First-principles data

compound & symmetry & case & experiment & functional & mean atomic volume [Å3/atom] \\
\hline
rhombohedral lanthanum aluminum oxide & R-3c & - & volume 10.85 Å³/atom (diffraction) & PBEsol & 10.8 \\
anti-Ruddlesden-Popper Ca$_4$Sb$_2$O & - & - & volume 25.53 Å³/atom (diffraction) & HSE06 & 25.6 \\
tetragonal rubidium hexaiodostannate(IV) & - & - & Rb2SnI6 (Fm-3m): volume 43.36 Å³/atom (diffraction) & r2SCAN & 44.0 \\
Pb$_2$K$_2$Ge$_2$O$_7$ & P-3 & - & - & r2SCAN & 17.6 \\
wurtzite zinc(II) oxide & P6$_3$mc & +1.5% biaxial strain parallel to (0001) & unstrained ZnO (P63mc): volume 11.90 Å³/atom (298 K, diffraction) & PBEsol & 12.0 \\
ScLaAs & I4/mmm & - & - & PBE & 25.2 \\
Cu$_3$YLa$_2$O$_8$ & P4/mmm & - & - & r2SCAN & 11.6 \\
SnNiAs & Pmn2$_1$ & - & - & r2SCAN & 18.3 \\
PdLi$_2$ & P-3m1 & - & PdLi2 (P6/mmm): volume 14.02 Å³/atom (diffraction) & r2SCAN & 13.9 \\
TiCl$_3$ (titanium(III) chloride) & C2/c & - & TiCl3 (R-3): volume 24.04 Å³/atom (diffraction) & r2SCAN+U & 22.8 \\
Zn$_4$Ge$_3$Mo$_3$O$_{16}$ & Pmc2$_1$ & - & - & r2SCANh & 10.6 \\
Rh$_3$Ti & Pm-3m & - & volume 13.96 Å³/atom (diffraction) & r2SCAN & 13.9 \\
hexagonal Li3Sb & P63/mmc & - & volume 19.88 Å³/atom (diffraction) & PBE & 19.8 \\
NaN$_3$ (sodium azide) & R-3m & pressure: 7.5 GPa & - & PBEsol & 11.9 \\
Zn$_2$AuPd$_4$Zr & R-3m & pressure: 2.5 GPa & - & SevenNet-l3i5 (machine-learned potential) & 16.0 \\
AlB2-type ScB2 & P6/mmm & - & volume 10.08 Å³/atom (diffraction) & LDA & 9.6 \\
IrLuGe & Pnma & - & volume 17.65 Å³/atom (diffraction) & r2SCAN & 17.8 \\
BeEuCl$_4$ & I4$_1$/a & - & - & r2SCAN & 22.9 \\
Hg$_3$O & C2/m & spin-restricted & - & r2SCAN+rVV10 & 20.5 \\
NiCaO$_2$ & Fd-3m & - & - & r2SCAN+U & 11.2 \\
CsO (caesium peroxide) & Immm & +1.2% biaxial strain parallel to (001) & unstrained CsO (Immm): volume 26.11 Å³/atom (diffraction) & r2SCAN & 26.9 \\
Al$_2$K$_2$Sb$_2$O$_7$ & P-3m1 & - & volume 17.00 Å³/atom (293 K, diffraction) & r2SCAN & 17.1 \\
AlNbC & P4/nmm & - & - & r2SCAN & 13.1 \\
BaMgBiAs & Imm2 & - & - & r2SCAN+rVV10 & 30.2 \\
RuCrSr$_2$O$_6$ & P4/mcc & - & - & r2SCAN+U & 11.8 \\
Nb$_2$TaN$_3$ & P-6m2 & - & - & PET-OMAD-S (machine-learned potential) & 10.7 \\
CsLiS & P213 & - & - & r2SCAN & 27.0 \\
CoMnB$_2$ & P2$_1$/m & - & - & PBE & 8.0 \\
UHg$_2$O$_4$ & C2/m & - & - & r2SCAN+rVV10 & 15.1 \\
ZnMgO$_2$ & P4/mmm & +2.4% biaxial strain parallel to (001) & - & PET-OMat-S (machine-learned potential) & 10.2 \\
Ni$_2$Hf$_3$Si$_3$ & Cmcm & - & volume 15.35 Å³/atom (diffraction) & PBE & 15.3 \\
rocksalt sodium iodide & - & -4.5% uniaxial deformation along [111] & unstrained NaI (Fm-3m): volume 33.90 Å³/atom (diffraction) & PBE & 34.2 \\